| Crystal | Symmetry | System | Functional | Remark | Result | measured |
|---|---|---|---|---|---|---|
| Ag2NiPdF6 | R-3 | - | r2SCAN+U | - | largest atomic moment 1.70 μB; magnetisation 0.00 T | - |
| Ti₂PbC MAX phase | - | - | r2SCAN | - | volume 15.6 Å³/atom | - |
| gallium(III) sulfide | No. 178 | - | HSEsol | - | volume 21.2 Å³/atom | Ga2S3 (Cc): volume = 21.34 Å³/atom (294 K, diffraction) |
| Cu2MgSiSe4 | Pmn21 | - | r2SCAN | - | volume 22.0 Å³/atom | volume = 21.98 Å³/atom (293 K, diffraction) |
| hcp hafnium | - | +2% biaxial strain in the (0001) plane, other dimensions held | PBEsol | - | phonon-limited resistivity at 300 K 31.8 μΩ cm | unstrained Hf (hcp, P63/mmc): resistivity = 35.1 μΩ cm (293 K) |
| CaMgPd | No. 189 | - | r2SCAN | - | net magnetic moment 0.00 μB/atom | - |
| alpha-boron | No. 166 | - | optB86b-vdW | doubtful | mean electron effective mass 1.92 m_e | B (β-rhombohedral, R-3m): electron mass = 4.5 m_e |
| LiBC | P63/mmc | at 3 GPa | PET-MAD-S 1.6 (machine-learned potential) | - | volume 7.3 Å³/atom | - |
| AlB₂P₂As | No. 119 | +0.5% uniaxial strain along [001] | PBEsol | - | volume 15.0 Å³/atom | - |
| KBi(IO₃)₄ | No. 9 | - | r2SCAN+rVV10 | - | formation energy -0.72 eV/atom | - |
| B₂NP | No. 160 | +0.8% uniaxial strain along [0001] | PBEsol | - | lowest optical phonon at the zone centre (negative if imaginary) 291.8 cm⁻¹ | - |
| L12 Pt₃Sn | No. 221 | - | r2SCAN | - | density 17.92 g/cm³; cohesive energy 5.47 eV/atom; states at Fermi level 0.303 per eV per atom | - |